Calculated properties

At the PBEsol+DMFT level, 1T-PdSe2 (P-3m1) shows a coefficient of the T-linear term in the electronic heat capacity of 3.123 mJ/(mol K²).

According to PBEsol+DMFT, Cu₅Co (Cmmm, #65) has a coefficient of the T-linear term in the electronic heat capacity of 57.786 mJ/(mol K²).

According to PBEsol+DMFT, NbIr3Si2 (P4/mmm) has a coefficient of the T-linear term in the electronic heat capacity of 8.250 mJ/(mol K²).

At the PBEsol+DMFT level, RhY₂Ge (Amm2, #38) shows a coefficient of the T-linear term in the electronic heat capacity of 6.280 mJ/(mol K²).

According to PBEsol+DMFT, Zn₃Ni (I4/mmm, #139) has a coefficient of the T-linear term in the electronic heat capacity of 2.760 mJ/(mol K²).

At the PBEsol+DMFT level, W2NiAg (Pmm2) (at 4 GPa) shows a coefficient of the T-linear term in the electronic heat capacity of 7.548 mJ/(mol K²).

At the PBEsol+DMFT level, Ir₁₃Cr₃ (Amm2, #38) shows a coefficient of the T-linear term in the electronic heat capacity of 43.63 mJ/(mol K²).

According to PBEsol+DMFT, Zr3NbC4 (Cmmm) has a coefficient of the T-linear term in the electronic heat capacity of 4.368 mJ/(mol K²).

According to PBEsol+DMFT, Ni₂TaSi₂ (I4/mmm, #139) has a coefficient of the T-linear term in the electronic heat capacity of 4.855 mJ/(mol K²).

According to PBEsol+DMFT, Nb₂TiSi₆ (C222, #21) has a coefficient of the T-linear term in the electronic heat capacity of 5.841 mJ/(mol K²).

At the PBEsol+DMFT level, GaCr₂C MAX phase (+1% strain applied along the [0001] axis) shows a coefficient of the T-linear term in the electronic heat capacity of 10.344 mJ/(mol K²). Measurements on unstrained GaCr2C (Cr2AlC type, P63/mmc) find a Sommerfeld coefficient of 20.248 mJ/(mol K²) (specific heat).

According to PBEsol+DMFT, 3R-NbS₂ (R3m, #160) has a coefficient of the T-linear term in the electronic heat capacity of 7.428 mJ/(mol K²). Measurements on NbS2 (P63/mmc) find a Sommerfeld coefficient of 18.39 mJ/(mol K²) (below 10 K, from the heat capacity, on a polycrystal).

According to PBEsol+DMFT, NiCoCr₄B₄ (Pmmm, #47) ((100) biaxial strain, ε = +2%) has a coefficient of the T-linear term in the electronic heat capacity of 24.70 mJ/(mol K²).

According to PBEsol+DMFT, TaPd2Pt (P4/mmm) has a coefficient of the T-linear term in the electronic heat capacity of 14.696 mJ/(mol K²).

According to PBEsol+DMFT, a 2D sheet of SnVSe₄ (C2/m, #12) (1L) has a coefficient of the T-linear term in the electronic heat capacity of 20.412 mJ/(mol K²).

According to PBEsol+DMFT, NiCu (P3̄m1, #164) (superlattice, 4/4 stacking) has a coefficient of the T-linear term in the electronic heat capacity of 21.78 mJ/(mol K²).

According to PBEsol+DMFT, fluorite-type CoSi2 (Fm-3m) (+4.5% shear strain between [110] and [001]) has a coefficient of the T-linear term in the electronic heat capacity of 2.616 mJ/(mol K²). When unstrained CoSi2 (Fm-3m) is measured, the Sommerfeld coefficient is 3.69 mJ/(mol K²) (low-temperature specific heat).

According to PBEsol+DMFT, GaTiBr₆ (R3̄, #148) has a coefficient of the T-linear term in the electronic heat capacity of 9.008 mJ/(mol K²).

At the PBEsol+DMFT level, NbHf₃CN₂ (I4mm, #107) shows a coefficient of the T-linear term in the electronic heat capacity of 5.656 mJ/(mol K²).

At the PBEsol+DMFT level, the (112̄0) surface of Ni₂PdCo (R3m, #160) (3.8 Å thin film) shows a coefficient of the T-linear term in the electronic heat capacity of 135.00 mJ/(mol K²).

At the PBEsol+DMFT level, Ag₃Ru₄Ir (P3m1, #156) shows a coefficient of the T-linear term in the electronic heat capacity of 14.256 mJ/(mol K²).

According to PBEsol+DMFT, SnNi₅ (Cmmm, #65) has a coefficient of the T-linear term in the electronic heat capacity of 29.196 mJ/(mol K²).

According to PBEsol+DMFT, AlCo₃Pt (Imm2, #44) (constrained to the PtCu₃Al lattice) has a coefficient of the T-linear term in the electronic heat capacity of 82.70 mJ/(mol K²).

According to PBEsol+DMFT, Zr3RuPd2Al3 (P-62m) has a coefficient of the T-linear term in the electronic heat capacity of 17.622 mJ/(mol K²).